PBE gives ordered Hf₀.₅Zr₀.₅ (space group P6̄m2) a lattice constant a of 3.219 Å and a lattice constant c of 5.120 Å. PBEsol predicts that B2 MgLa (space group Pm3̄m) has a lattice constant a of 3.909 Å, a density of 4.538 g/cm³, a mean distance to the nearest neighbour of 3.385 Å, a shortest distance from La to its first shell of neighbours of 3.385 Å and a longest distance from La to its first shell of neighbours of 3.385 Å. As measured, it has a = 3.973 Å (CsCl type). PBEsol gives HfNbN₂ (space group P6̄m2) a lattice constant a of 3.025 Å, a lattice constant c of 5.503 Å, a density of 11.40 g/cm³ and a mean distance to the nearest neighbour of 2.211 Å. PBEsol gives rutile germanium(IV) oxide (space group P4₂/mnm) (-1.5% (001) biaxial strain) a lattice constant a of 4.355 Å, a lattice constant c of 2.912 Å, a density of 6.291 g/cm³, a mean distance to the nearest neighbour of 1.881 Å, a shortest distance from Ge to its first shell of neighbours of 1.881 Å and a longest distance from Ge to its first shell of neighbours of 1.886 Å. Measurements on unstrained GeO2 (tetragonal, P42/mnm) find a = 4.396, c = 2.863 Å and a density of 6.24 g/cm³. PBEsol gives rock-salt sodium bromide (P = 4 GPa) a lattice constant a of 5.661 Å, a density of 3.767 g/cm³, a mean distance to the nearest neighbour of 2.830 Å, a shortest distance from Na to its first shell of neighbours of 2.830 Å, a longest distance from Na to its first shell of neighbours of 2.830 Å and a change in volume of -12.36 %. Experiment gives NaBr (cubic, Fm-3m) at ambient pressure a density of 3.21 g/cm³ (293 K). Experiment gives NaBr (rock-salt, Fm-3m) at ambient pressure a = 5.97 Å (298 K). PBEsol predicts that tetragonal lead(II) titanate (+1% (001) biaxial strain) has a lattice constant a of 3.900 Å, a density of 7.995 g/cm³, a mean distance to the nearest neighbour of 2.002 Å, a shortest distance from Pb to its first shell of neighbours of 2.509 Å and a longest distance from Pb to its first shell of neighbours of 2.797 Å. When unstrained PbTiO3 (P4mm) is measured, the density is 7.9 g/cm³ (single crystal). When unstrained PbTiO3 (tetragonal perovskite, P4mm) is measured, a = 3.895, c = 4.146 Å (298 K). PBEsol predicts that MgLu (space group R3̄m) has a lattice constant a of 5.196 Å, a lattice constant c of 6.382 Å, a density of 6.652 g/cm³, a mean distance to the nearest neighbour of 3.183 Å and a mean distance from Lu to its 8 nearest neighbours of 3.185 Å. PBEsol predicts that ScAl₂N₃ (space group I4̄m2) (-0.5% [110] uniaxial strain) has a lattice constant a of 3.196 Å, a lattice constant c of 13.69 Å, a density of 3.348 g/cm³, a mean distance to the nearest neighbour of 1.941 Å, a shortest distance from Al to its first shell of neighbours of 1.917 Å and a longest distance from Al to its first shell of neighbours of 1.919 Å. PBEsol predicts that ilmenite-type magnesium metasilicate has a lattice constant a of 4.748 Å, a lattice constant c of 13.58 Å, a density of 3.773 g/cm³, a mean distance to the nearest neighbour of 1.818 Å, a shortest distance from Mg to its first shell of neighbours of 1.996 Å and a longest distance from Mg to its first shell of neighbours of 2.174 Å. Experimentally, MgSiO3 (R-3) has a = 4.746, c = 13.511 Å (akimotoite (ilmenite type), 298 K, X-ray diffraction) and a density of 3.8 g/cm³ (ilmenite, 298 K). PBE+U gives Li2Cr2Al2O7 (space group P-31c) a lattice constant a of 4.958 Å and a lattice constant c of 16.55 Å. r2SCAN gives ThRh₂ (space group P6₃/mmc) (P = 4.5 GPa) a lattice constant a of 4.667 Å, a lattice constant c of 5.860 Å, a density of 13.16 g/cm³, a mean distance to the nearest neighbour of 2.773 Å, a shortest distance from Rh to its first shell of neighbours of 2.694 Å and a longest distance from Rh to its first shell of neighbours of 3.067 Å. Experimentally, ThRh2 (P63/mmc) at ambient pressure has a = 4.629, c = 5.849 Å (diffraction). PBEsol predicts that CaMg₂Sb₂ (space group P3̄m1) has a lattice constant a of 4.642 Å, a lattice constant c of 7.463 Å, a density of 3.960 g/cm³, a mean distance to the nearest neighbour of 2.920 Å and a mean distance from Sb to its 7 nearest neighbours of 3.019 Å. Experimentally, it has a = 4.649, c = 7.561 Å (polycrystal, powder X-ray diffraction) and a density of 3.95 g/cm³ (Al2CaSi2 type, direct density measurement). PBEsol gives TiSiC2 (space group R3m) (-1% biaxial strain in the (0001) plane) a lattice constant a of 3.142 Å, a lattice constant c of 16.09 Å, a density of 3.621 g/cm³, a mean distance to the nearest neighbour of 1.924 Å, a shortest distance from C to its first shell of neighbours of 1.903 Å and a longest distance from C to its first shell of neighbours of 2.073 Å. PBEsol gives ScCo2Si2 (space group I4/mmm) a lattice constant a of 3.730 Å, a lattice constant c of 9.528 Å, a density of 5.487 g/cm³, a mean distance to the nearest neighbour of 2.352 Å and a mean distance from Sc to its 16 nearest neighbours of 2.958 Å. PBEsol predicts that rock-salt barium monosulfide (space group Fm3̄m) has a lattice constant a of 6.341 Å, a density of 4.412 g/cm³, a mean distance to the nearest neighbour of 3.171 Å, a shortest distance from S to its first shell of neighbours of 3.171 Å and a longest distance from S to its first shell of neighbours of 3.171 Å. Measurements on it find a = 6.388 Å (NaCl type, 294 K) and a density of 4.25 g/cm³. PBEsol predicts that niobium monoarsenide (space group I4₁md) has a lattice constant a of 3.440 Å, a lattice constant c of 11.59 Å, a density of 8.125 g/cm³ and a mean distance to the nearest neighbour of 2.603 Å. Experiment gives it a = 3.452, c = 11.673 Å (tetragonal NbAs-type, 300 K, powder XRD) and a density of 7.93 g/cm³ (tetragonal). r2SCAN gives bismuth incorporated on the cadmium sublattice (BiCd) in ordered Zn₀.₅Cd₀.₅Te (space group P4̄m2) (dopant: Bi, 12.5%) a lattice constant a of 4.469 Å, a lattice constant c of 6.512 Å, a mean distance from the doped site to its 4 nearest neighbours of 3.057 Å and a change in volume per atom of 2.300 %. PBEsol gives zinc-blende aluminum monophosphide (space group F4̄3m) a lattice constant a of 5.471 Å, a density of 2.351 g/cm³, a mean distance to the nearest neighbour of 2.369 Å, a shortest distance from P to its first shell of neighbours of 2.369 Å and a longest distance from P to its first shell of neighbours of 2.369 Å. Measurements on it find a = 5.451 Å (sphalerite, 298 K) and a density of 2.4 g/cm³ (cubic, 300 K). PBEsol gives α-alane (aluminum trihydride) (+0.75% (0001) biaxial strain) a lattice constant a of 4.377 Å, a lattice constant c of 11.74 Å, a density of 1.534 g/cm³, a mean distance to the nearest neighbour of 1.726 Å, a shortest distance from Al to its first shell of neighbours of 1.726 Å and a longest distance from Al to its first shell of neighbours of 1.726 Å. Experimentally, unstrained AlH3 (α, R-3c) has a = 4.449, c = 11.804 Å and a density of 1.477 g/cm³. PBE predicts that high-temperature hexagonal caesium copper trichloride (P = 2 GPa) has a lattice constant a of 7.057 Å, a lattice constant c of 5.894 Å, a density of 3.956 g/cm³, a mean distance to the nearest neighbour of 2.656 Å, a shortest distance from Cl to its first shell of neighbours of 2.437 Å and a longest distance from Cl to its first shell of neighbours of 2.437 Å. In experiments on CsCuCl3 (α, P63/mmc) at ambient pressure, a = 7.212, c = 6.141 Å (single crystal, 430 K, X-ray diffraction). PBEsol predicts that BaSn (space group Cmcm) has a lattice constant a of 5.269 Å, a lattice constant b of 12.49 Å, a lattice constant c of 4.633 Å, a density of 5.579 g/cm³ and a mean distance to the nearest neighbour of 3.272 Å. In experiments on it, a = 5.31, b = 12.485, c = 4.65 Å (on the paper's own axes). PBEsol predicts that B₃N₂As (space group I4̄m2) (-1.6% (001) biaxial strain) has a lattice constant a of 2.786 Å, a lattice constant c of 12.22 Å, a density of 4.740 g/cm³, a mean distance to the nearest neighbour of 1.682 Å, a shortest distance from As to its first shell of neighbours of 1.943 Å and a longest distance from As to its first shell of neighbours of 1.943 Å.